Calculated properties

Crystal, Space group, System, lab value, Method, Remark, Result
PbTiO3, P21/m, -1.5% biaxial strain in the (100) plane, -, PBEsol, -, calculated E_gap 2.87 eV
ScMgPt6, No. 123, -, -, r2SCAN, -, shear modulus μ 92.6 GPa; modulus of elasticity in tension 242 GPa; Poisson ratio (ν) 0.31; D_calc 16.7 g cm⁻³; incompressibility K 211 GPa; elastic anisotropy index Aᵁ 0.34
potarite (PdHg), P4/mmm, +1.5% shear strain between [100] and [001], -, rSCAN, -, density of states within about 0.2 eV of the Fermi energy 0.262 states/eV per atom; average Fermi velocity 10.20 10⁵ m/s
Sc3NiCu2, No. 65, -, -, r2SCAN, -, L* 66; a* coordinate in CIELAB color space 5; CIE b* 4; chroma C* 6
KNa2CaFe2(PO4)3, C2/c, -, -, r²SCAN+U, -, formation energy -2.49 eV per atom
Hf4Fe2In5, No. 10, -, -, r2SCAN, -, volume per atom 20.1 A^3/atom
Ag3Bi4O12, No. 204, -, -, r2SCAN, -, electric field gradient Vzz at O -13.8 ×10²¹ V/m²; asymmetry parameter of the electric field gradient at O 0.03; magnitude of e²qQ/h at the O site 8.55 MHz; highest-frequency O NQR line 2.56 MHz
zircon-type hafnium silicate, -, substitutional Al on the Si site adjacent to substitutional Y on the Hf site, -, HSE06, -, E(−/2−) - E_VBM 1.22 eV; E_CBM - E(−/2−) 6.02 eV
germanium disulfide (GeS2), No. 137, temp. 600 K, -, r²SCAN+rVV10, -, cubic anharmonic force as a percentage of the harmonic force at classical thermal displacements 22; four-phonon share of heat-carrying phonon scattering in per cent 16; coherence contribution to lattice thermal conductivity in percent 2
GaAl4P2As3, No. 44, -, -, r2SCAN, -, calculated E_gap 1.76 eV
C10H16Cl6, No. 15, -, -, r²SCAN+rVV10, -, E above hull 72 meV per atom; E_coh per atom 4.09 eV per atom; D_calc 1.64 g cm⁻³
GaP0.75Sb0.25/In0.3125Ga0.6875P on GaAs(001), -, -, -, HSE06 with spin–orbit coupling, -, barrier height for electrons going from GaP0.75Sb0.25 to In0.3125Ga0.6875P 0.022 eV; barrier height for holes going from GaP0.75Sb0.25 to In0.3125Ga0.6875P 0.469 eV; calculated Eg(GaP0.75Sb0.25) 1.469 eV; calculated Eg(In0.3125Ga0.6875P) 1.960 eV
Tl3BiPo, No. 11, -, -, r²SCAN+rVV10, -, ⟨q_Bader⟩(Tl) 0.24 e; ⟨q_Bader⟩(Bi) -0.16 e; ⟨q_Bader⟩(Po) -0.57 e
BaPtP, No. 187, -, -, r2SCAN, -, nearest-neighbour Pt–P distance 2.40 Å; nearest-neighbour Ba–Pt distance 3.41 Å
phosphorus trichloride (PCl3), No. 173, under 1 GPa, -, rVV10, -, lowest optical-branch frequency at the BZ center (negative for an imaginary mode) 63.79 1/cm
Zr6FeGa2, No. 189, -, -, r2SCAN, -, electric field gradient Vzz at Fe 7.46 ×10²¹ V/m²; asymmetry parameter of the electric field gradient at Fe 0.04; electric field gradient Vzz at Ga 9.44 ×10²¹ V/m²; asymmetry parameter of the electric field gradient at Ga 0.01; magnitude of e²qQ/h at the Ga site 39.0 MHz; highest-frequency Ga NQR line 19.5 MHz
SrPdV2O8, No. 164, -, -, r2SCAN, -, incompressibility 82 GPa
TaTi5C3N3, No. 99, -, -, PBEsol, without LO-TO splitting, highest phonon wavenumber at q = 0 (without LO–TO splitting) 677 1/cm
C4H2CoN2O5S, No. 4, -, -, r²SCAN+rVV10, -, volume per atom 10.8 A^3/atom
Fe3ZnN, No. 166, -, -, r2SCAN, -, incompressibility 168 GPa
Na4MgWO6, No. 12, -, -, HSE06, -, calculated direct gap Eg^dir 4.36 eV; calculated SOC-corrected band gap 4.30 eV
Y3Ga8Al3, No. 71, -, -, r2SCAN, -, unscreened Drude plasma frequency ħω_p 4.31 eV; lowest principal unscreened plasma frequency 3.61 eV; first (lowest) plasmon energy 14.42 eV; LSPR quality factor −ε′/ε″ (λ = 633 nm) 0.33; solar absorptance at zero transmittance 31 %; visible light transmittance of a 10 nm film 14 %
A-lanthanum oxide, -, -, La2O3 (Ia-3): volume 18.62 Å³/atom (diffraction), HSE06, -, volume per atom 16.3 A^3/atom
"GaSb–MgS0.25Te0.75 heterointerface, strained to GaSb (110)", -, -, -, HSE06 with spin–orbit coupling, -, barrier height for holes going from GaSb to MgS0.25Te0.75 1.595 eV; calculated Eg(GaSb) 0.593 eV; calculated Eg(MgS0.25Te0.75) 2.782 eV